Calculated properties

With DFT-r2SCAN, we obtain for TiRh$_2$Al$_3$ (space group P4/mmm) an E$_f$ of -0.91 eV/atom. With DFT-HSE06, we obtain for a strontium vacancy defect ($\mathrm{Vac_{Sr}}$) in Sr$_{14}$Nb$_6$O$_{29}$ (space group P1) (1a site at (0.62, 0.88, 0.24)) (remark: The perfect crystal gains by a distortion that a defect or a carrier set off in another calculation, so it is probably unstable at 0 K, and these numbers are for the undistorted form) a (2+/1+) thermodynamic transition level above the valence band edge of 0.34 eV, a (2+/1+) thermodynamic transition level below the conduction band edge of 4.48 eV, a (1+/0) thermodynamic transition level above the valence band edge of 0.65 eV, a (1+/0) thermodynamic transition level below the conduction band edge of 4.16 eV, a (0/2-) thermodynamic transition level above the valence band edge of 1.32 eV and a (0/2-) thermodynamic transition level below the conduction band edge of 3.49 eV. With DFT-PBEsol, we obtain for a substitutional arsenic impurity at the tellurium site ($\mathrm{As_{Te}}$) (next to 4 Ag and 2 Sb) in Ag$_3$SbTe$_4$ (space group C2/m) (site fraction 1/12) an electronic DOS in a window of about ±0.4 eV centered on the Fermi energy of 0.448 states/eV per atom. With r²SCAN, against HSE06's band edges, we obtain for the silver interstitial ($\mathrm{Ag_{i}}$) in ilmenite-type zinc metatitanate a donor ionization energy ΔE$_D$ from the conduction band edge of 0.65 eV and a distance of the deepest charge transition level from the closer band edge of 1.66 eV. With r²SCAN+rVV10, we obtain for C7H5BrN2S (space group P-1) an average volume per atom of 12.3 Å^3/atom. Experimentally, C7H5BrN2S (P-1) has a volume of 13.15 Å³/atom (291 K, diffraction). With AM05, we obtain for AgAlO2 (space group I-42d) an average volume per atom of 12.6 Å^3/atom. Experiment gives AgAlO2 (P63/mmc) a volume of 11.09 Å³/atom (diffraction). Calculations on Na$_4$V$_2$(PO$_4$)$_3$ (space group Cc) with r²SCAN+U yield a closest P–O contact distance of 1.53 Å, a closest V–O contact distance of 2.03 Å and a closest Na–O contact distance of 2.38 Å. With r²SCAN+rVV10, we obtain for SiAs2Se5 (space group P21/m) an average volume per atom of 25.8 Å^3/atom. Calculations on Ca$_3$LaPd$_2$Zn$_4$ (space group C2) with SG4 yield an average volume per atom of 21.6 Å^3/atom. Calculations on rock salt zirconium carbide (space group Fm-3m) (300 K) with DFT-r2SCAN (remark: metallic, and in good metals electrons carry most of the heat; the lattice part leaves out scattering by electrons, so may be too high) yield an electronic thermal conductivity from the Wiedemann–Franz law at 300 K of 40 W/m-K, a κ$_{lat}$ of 58 W/m-K, a phonon thermal conductivity of the isotopically pure crystal of 78 W/m-K, a lattice thermal conductivity at a grain size of 100 nm of 33 W/m-K, a lattice contribution to the thermal diffusivity of 24 mm²/s, a constant-volume volumetric heat capacity ρc_v of 2.40 MJ/(m³ K) and an anharmonic phonon linewidth as a percentage of phonon frequency (weighted by heat capacity) of 0.48. Experiment gives it a thermal conductivity of 20.5 W/(m K) (cubic). With HSE06 + spin-orbit coupling, we obtain for holes in gamma-tin nitride a maximum S²σ/τ at 300 K of 70 ×10¹⁰ W/(m K² s), a maximum S²σ/τ at 600 K of 85 ×10¹⁰ W/(m K² s) and a maximum S²σ/τ at 900 K of 92 ×10¹⁰ W/(m K² s). With DFT-r2SCAN, we obtain for PuTcB$_2$ (space group Pnma) a 44 component of the elastic stiffness tensor in Voigt notation of 123 GPa, a 55 component of the elastic stiffness tensor in Voigt notation of 88.5 GPa and a 66 component of the elastic stiffness tensor in Voigt notation of 113 GPa. With WC, we obtain for Sr3HfTiO7 (space group I4mm) a directionally averaged hole effective mass (harmonic mean) of 1.397 mₑ. Calculations on MnIn$_2$F$_8$ (space group C2/m) with r²SCAN+U yield a 46 component of the elastic stiffness tensor in Voigt notation of 8.4 GPa. With r²SCAN+rVV10 shifted to the HSE06 gap, we obtain for HfGeS$_3$ (space group Pnma) a refractive index at 589 nm for light polarized along a of 3.14, a real part of the refractive index for E ∥ b at 589 nm of 3.24 and an index of refraction along c at a wavelength of 589 nm of 2.95. With DFT-r2SCAN, we obtain for V2MoCr (space group P4/mmm) a lightness in the CIE L*a*b* color space of 82, an a* coordinate in CIELAB color space of -2, a CIE b* of 0.00 and a CIELAB chroma C* of 2. With r²SCAN+D3(BJ)-ATM+SOC, we obtain for Cd$_3$Mg$_2$SeTe$_4$ (space group I-4m2) a computed E$_g$^dir of 1.379 eV. Calculations on Rb$_2$TcBr$_4$Cl$_2$ (space group I4/mmm) with r²SCAN+rVV10 shifted to the HSE06 gap yield a computed offset of the absorption onset above the band gap of 0.26 eV, a direct optical absorption onset E$_{onset}$ at 10 μm⁻¹ of 2.99 eV, an absorption coefficient at 589 nm from direct transitions of 0.00 per μm and a theoretical maximum power conversion efficiency of a 0.5 μm thick solar cell from direct absorption of 4.9 %. With DFT-r2SCAN, we obtain for K3Zn2F9 (space group P-3m1) a Zn 3d partial density of states at the Fermi level per eV per Zn atom of 0.41 and a F 2p partial density of states at the Fermi level per eV per F atom of 0.45. With r²SCAN+rVV10, we obtain for Na$_3$DyCl$_6$ (space group P2$_1$/c) a K/G of 2.09, a longitudinal sound velocity of 3.68 km s⁻¹, a speed of sound (transverse waves) of 1.99 km s⁻¹, a mean sound velocity v$_m$ of 2.22 km s⁻¹, a Debye temperature (Θ$_D$) of 228 K and an amorphous limit of the lattice thermal conductivity of 0.51 W/m-K. Calculations on Sc$_3$ZrCo$_4$ (space group P4/mmm) with DFT-r2SCAN yield a mean imaginary dielectric constant ε₂ due to interband transitions at wavelengths of 800 to 2500 nm of 11. Calculations on K$_4$ReN$_3$ (space group C2/c) with DFT-r2SCAN yield an electric field gradient V$_{zz}$ at Re of 72.8 ×10²¹ V/m², a Re-site field-gradient asymmetry parameter of 0.13, a magnitude of the Re quadrupole coupling constant of 3413 MHz and a maximum rhenium nuclear quadrupole resonance (NQR) frequency of 1021 MHz. Calculations on Be$_7$O$_4$N$_2$ (space group P6$_3$/mmc) with diffusion Monte Carlo on cohesion (with LDA's fixed nodes) yield an E$_{coh}$ (DMC) of 5.73 eV/atom. Calculations on La2Pd4GaGe3 (space group P-4m2) with DFT-r2SCAN yield a volume-normalized absorption cross section of a small nanosphere in water (400–700 nm) of 26 μm²/μm³ and a volume-normalized absorption cross section of a small nanosphere in water (700–1350 nm) of 6.4 μm²/μm³. With AM05, we obtain for Nb$_3$Ir (space group Pm-3n) (-0.5% isotropic strain within the (001) plane) an average volume per atom of 16.7 Å^3/atom. As measured, unstrained Nb3Ir (Pm-3n) has a volume of 16.89 Å³/atom (diffraction). Calculations on a sheet of Sn$_2$S$_3$Se (space group Cm) (1 monolayer) with r²SCAN+D3(BJ) yield a cleaving energy of 0.28 J m⁻². With DFT-r2SCAN, we obtain for LaPtGa$_2$Al(011) surface (space group Imm2) (top layer La, then Al) a vacuum work function of 2.45 eV. Calculations on MgGaAlTe$_3$Se (space group P1) with r²SCAN+rVV10 yield an average volume per atom of 30.3 Å^3/atom. With r²SCAN+rVV10, we obtain for C12H18AgN5O3S (space group Pmn21) an occupation n_2p per N atom of 3.4, a DOS-weighted average of E − E$_{VBM}$ over occupied N 2p states of -4.81 eV, an occupation n_1s per H atom of 0.6, a DOS-weighted average of E − E$_{VBM}$ over occupied H 1s states of -6.22 eV, an occupation n_3p per S atom of 1.5 and a DOS-weighted average of E − E$_{VBM}$ over occupied S 3p states of -7.42 eV. With DFT-PBEsol, we obtain for Y$_2$ScInN$_4$ (space group P4/mmm) a lowest zone-center optical phonon frequency (negative if imaginary) of -167.4 cm-1. Calculations on NiW$_2$Se$_4$Cl$_2$(0001) surface (space group P-3m1) with r²SCAN+rVV10 yield a surface IP of 5.40 eV. Calculations on Sc$_2$Mg$_3$Pd$_4$ (space group P-3m1) with DFT-r2SCAN yield an unscreened free-carrier plasma energy ħω_p of 5.07 eV, a smallest eigenvalue of the unscreened plasma frequency tensor of 5.01 eV, an energy of the lowest plasmon mode of 11.42 eV, a plasmonic quality factor −ε$_1$/ε$_2$ at 633 nm of 0.56, a solar absorptance α$_s$ (opaque) of 35 % and a visible light transmission (VLT) through a 10 nm film of 43 %.